Compound; Symmetry; Case; Functional; Mean atomic volume [Å³ per atom]; experimental value
stishovite (SiO2); P42/mnm; +1% uniaxial strain along [110]; DFT-PBEsol; 7.9; unstrained SiO2 (P42/mnm): volume = 7.79 Å³/atom (diffraction)
AlB2-type niobium diboride; No. 191; -; DFT-PBE; 9.3; -
HgAl2S4; Fd-3m; -; DFT (r2SCAN); 19.6; HgAl2S4 (I-4): volume = 22.07 Å³/atom (diffraction)
tetragonal Pb₂Bi₂O₄Te; No. 139; -; DFT (r2SCAN); 20.7; -